{"compound": "BaMn2Ge2", "space_group": "I4/mmm", "system": "+2% biaxial strain in the (001) plane", "method": "MVS", "N(E) within ~0.2 eV of EF [states/eV per atom]": 0.524, "spin polarization around the Fermi energy [%]": -9.17, "highest spin moment of any atom [μB]": 3.630, "experiment": "unstrained BaMn2Ge2 (I4/mmm): ordered moment 3.6 μB (for Mn, 2 K, neutron diffraction)"}
{"compound": "Cu₃Si₂", "space_group": "R-3m, #166", "system": "(10-11) facet, 9.3 Å thick film", "method": "r2SCAN+D4", "N(E) within ~0.2 eV of EF [states/eV per atom]": 0.291}